First-principles data

[DFT (r2SCAN)] Sc6Ni16Ge7 (Fm-3m) (remark: the magnetic order is undecided): largest atomic moment = 0.04 μB, magnetisation = 0.03 T, size of the spin polarisation at Fermi level = 1 %, lead of parallel spins over the best other order = 3 meV per magnetic atom
[DFT (r2SCAN)] zircon-type VBiO4: highest mode slope = 5.5 cm-1/GPa, highest mode Gruneisen parameter = 0.76, least Gruneisen parameter of modes from 50 cm-1 = -13.3, bulk modulus = 121 GPa; vs measured: VBiO4 (C2/c): bulk modulus 150 GPa
[rVV10] PtHf2Se4Te2 (P3m1): formation energy = -0.86 eV per atom
[hybrid DFT (HSE06)] UFrBr6 (R-3m): calculated band gap = 2.74 eV
[PBEsol+DMFT at 600 K with a fixed double counting, paramagnetic] Hf3Mn3C (Fd-3m), double counting: fixed, bands: pbesol, kelvin: 600: paramagnet's gap by DMFT = 0.0 eV, paramagnet's largest lasting local moment along one axis by DMFT = 2.26 μB, largest instantaneous local moment along one axis by DMFT = 2.93 μB
[r2SCAN+rVV10 shifted to the HSE06 gap] C8H13NO6 (P21): refractive index at 589 nm (at 15° from c) = 1.61, refractive index at 589 nm (at 21° from a) = 1.65, refractive index at 589 nm (along b) = 1.68
[DFT (r2SCAN)] Sn7Au4Sr3 (C2/m): bulk modulus = 60 GPa
[r2SCAN with HSE06 band edges] bixbyite Sc2O3, interstitial silicon atom: transition level above valence band (+4/+2) = 3.52 eV, transition level below conduction band (+4/+2) = 2.17 eV, transition level above valence band (+2/0) = 4.46 eV, transition level below conduction band (+2/0) = 1.24 eV, transition level above valence band (0/-1) = 4.92 eV, transition level below conduction band (0/-1) = 0.77 eV
[DFT (r2SCAN)] Al2BaSi2 (I4/mmm): states at the Fermi level = 0.29 per eV per atom
[r2SCAN with HSE06 band edges] Sr3Sc2O6 (I4/mmm), interstitial Sr, in the growth that favours it most (remark: further charges may be stable): formation energy with Fermi level in mid gap = -0.31 eV
[r2SCAN+rVV10] ZnCs2PH (P21/m): mean Bader basin volume (Cs) = 38.9 Å³, mean Bader basin volume (Zn) = 18.4 Å³, mean Bader basin volume (P) = 37.5 Å³, mean Bader basin volume (H) = 12.6 Å³
[r2SCAN shifted to the HSE06 gap] La2Se3O12 (R-3c): onset of direct absorption at 1 per μm = 6.77 eV, calculated onset above band gap = 0.26 eV, onset of direct absorption at 10 per μm = 7.29 eV, direct absorption at 589 nm = 0.00 per μm, efficiency of an ideal solar cell 0.5 μm thick by direct absorption = 0.0 %
[DFT (r2SCAN)] melt-quenched amorphous zirconium-nitrogen (63 at.% Zr and 37 at.% N) (remark: a learned potential made the glass; some cells are partly ordered): density = 6.50 g/cm³
[hybrid DFT (HSE06)] TiCs3F7 (P4/mbm): calculated band gap = 5.18 eV
[DFT (r2SCAN)] SrCaAu2P2 (P-3m1): bulk modulus = 74 GPa
[DFT-PBEsol] Pt3BaSi (P4mm): shear modulus = 55 GPa, Young's modulus = 145 GPa
[DFT (r2SCAN)] Ag2GeO3 (P212121), (010) surface, ending in Ag over O and AgGe: outer atoms move out from slab middle (Ag) = -0.57 Å
[hybrid DFT (HSE06)] NiTaGe (Pnma), (100) surface, 6.2 Å thick film: density of states within about 0.2 eV of the Fermi level = 0.723 states/eV per atom
[DFT (r2SCAN)] Y3Fe7B2 (R-3m): log moment slope with log volume = 0.95, hydrostatic bulk modulus = 117 GPa
[DFT (r2SCAN)] Pt2PdNb (Pmmn): bulk modulus = 255 GPa
[r2SCAN + SOC] NiCoSrAs2 (I-4m2): spin magnetisation = 0.23 T
[PBEsol+DMFT] BiRh3Mn2 (P-3m1): largest lasting moment of a d shell in the paramagnet = 3.963 μB, largest instantaneous moment of a d shell = 4.059 μB
[HSE06+D3] skippenite (Bi2TeSe2): calculated least direct gap = 1.04 eV, density = 8.07 g/cm³, energy above competing phases = 39 meV/atom; vs measured: density 7.94 g/cm³ (tetradymite structure, from X-ray cell); Bi2TeSe2 (alloy, R-3m): band gap 0.25 eV (ARPES at 10-80 K)
[DFT (r2SCAN)] ZnCo5Hf4 (P4/mmm): states at the Fermi level per eV per atom of its element (Hf 5d) = 0.54, states at the Fermi level per eV per atom of its element (Co 3d) = 0.30, states at the Fermi level per eV per atom of its element (Zn 3d) = 0.017